DFT results

hexagonal BaRhTe (barium rhodium telluride) [P6₃/mmc] by DFT (PBE) -> calculated density 6.99 g/cc, energy relative to competing phases 312 meV/atom, cohesive energy of the solid 4.24 eV per atom, DOS at the Fermi level 1.01 per eV per atom
rhombohedral WCl₆ (tungsten chloride) [R3̄] by HSE06 hybrid DFT -> computed minimum vertical gap between the valence and conduction bands 2.59 eV
Cu2Al [R3m] by r²SCAN+D4 -> magnetic moment per atom 0.00 μ_B/atom
hexagonal HfTaN₂ (hafnium tantalum nitride) [P6̄m2] by DFT (PBEsol) -> lowest optical phonon frequency at Γ (imaginary shown as negative) 116.6 cm⁻¹, ab-plane electron-phonon resistivity at room temperature 30.81 micro-ohm cm, c-axis resistivity due to electron-phonon scattering at room temperature 13.41 micro-ohm cm, λe-ph 0.419, mean free path le of conduction electrons at room temperature 6.785 nm
zinc-blende ZnS, (001) in-plane biaxial strain of -2% by DFT (PBE) -> mean atomic volume 19.9 Å3/atom [measured: unstrained ZnS (F-43m): volume = 19.84 Å³/atom (diffraction)]
hexagonal intermetallic SrAgBi [P6₃/mmc] by r²SCAN with spin-orbit coupling -> E_inv (r2SCAN, negative for inverted bands) -0.89 eV
hexagonal Na [P6₃/mmc] by DFT (PBEsol) -> calculated density 1.049 g/cc, average nearest-neighbour interatomic distance 3.685 Å, a 3.685 Å, c-axis length 6.192 Å, avg. NN distance at the Na site (12 neighbors) 3.720 Å [measured: density = 1.009 g/cm³ (hcp, 5 K, X-ray), a = 3.767, c = 6.154 Å (α, hP2, below 36 K)]
orthorhombic BaNi₂Ge₂ (barium nickel germanide) [Cmcm] by r²SCAN+rVV10 -> magnetic moment per atom 0.00 μ_B/atom
monoclinic KCuCoF₇ (potassium copper cobalt fluoride) [P2₁] by r²SCAN+U -> calculated density 3.72 g/cc, energy relative to competing phases 15 meV/atom
B11 TiAg, (001) in-plane biaxial strain of +1.5% by DFT (PBEsol) -> (ρλ)_c 28.10 10⁻¹⁶ Ω m², average in-plane normal stress (+ tensile, − compressive) 2.072 GPa
zinc-blende GeSi by r²SCAN, fully quasi-harmonic -> r2SCAN full-QHA average linear CTE at room temperature 4.6 10⁻⁶/K
CaNiSi3 [I4mm] by r2SCAN meta-GGA -> magnetic moment per atom 0.00 μ_B/atom
rhombohedral BeHgS₂ (beryllium mercury sulfide) [R3m], uniaxially strained by +1.2% along [0001] by DFT (PBEsol) -> elastic stiffness constant C13 49.85 GPa, elastic stiffness constant C33 172.1 GPa, elastic stiffness constant C44 30.16 GPa, energy relative to the unstrained structure 1.111 meV/atom, stress along the uniaxial loading direction (positive for tension) 1.609 GPa, νH 0.311
triclinic As1 Br2 I4 Sb1 [P1] by r²SCAN+rVV10 -> mean atomic volume 38.0 Å3/atom
tetragonal CdHgS₂ (cadmium mercury sulfide) [P4̄m2], +2.25% shear deformation between [110] and [001] by PBE+D3(BJ) -> energy relative to the unstrained structure 0.916 meV/atom, shear stress 0.507 GPa
hexagonal Na₅CaSnSb (sodium calcium tin antimonide) [P6̄m2] by G₀W₀@r²SCAN (with r²SCAN's spin-orbit coupling added) -> computed G0W0+SOC direct band gap 0.78 eV, lowest direct bandgap relative to the fundamental bandgap (one-shot GW with spin-orbit interaction) 0.00 eV
1T-HfS₂, two-dimensional structure, thickness of 3 layers by PBE+D3(BJ) -> energy of cleavage 0.43 J/m²
rhombohedral Sb, (0001) in-plane biaxial strain of -1% by DFT (PBE) -> lowest optical phonon frequency at Γ (imaginary shown as negative) 112.7 cm⁻¹
Rb3FeF5 [P4/mmm] by r²SCAN+U -> calculated density 4.02 g/cc, energy relative to competing phases 7 meV/atom
monoclinic I1 N1 O1 [C2/m] by r²SCAN+rVV10 -> calculated density 3.78 g/cc, energy relative to competing phases 323 meV/atom, cohesive energy of the solid 2.86 eV per atom
Ta2Te [P4/nmm] by DFT (PBE) -> calculated density 11.93 g/cc, cohesive energy of the solid 6.44 eV per atom, DOS at the Fermi level 0.84 per eV per atom
orthorhombic intermetallic Sr₂Bi₃ [Pnna] by r2SCAN meta-GGA -> ΔHf -0.84 eV per atom
tetragonal intermetallic Sc₃Os₂Al [P4/mmm] by r2SCAN meta-GGA -> calculated density 8.60 g/cc, cohesive energy of the solid 5.83 eV per atom, DOS at the Fermi level 0.45 per eV per atom
orthorhombic B2 Be1 C2 [Pbcm] by a learned potential, Reuss's bound at 300 K, on a structure that the potential relaxed and DFT didn't -> bulk modulus in the Reuss approximation at room temperature computed with a machine-learned force field 147.8 GPa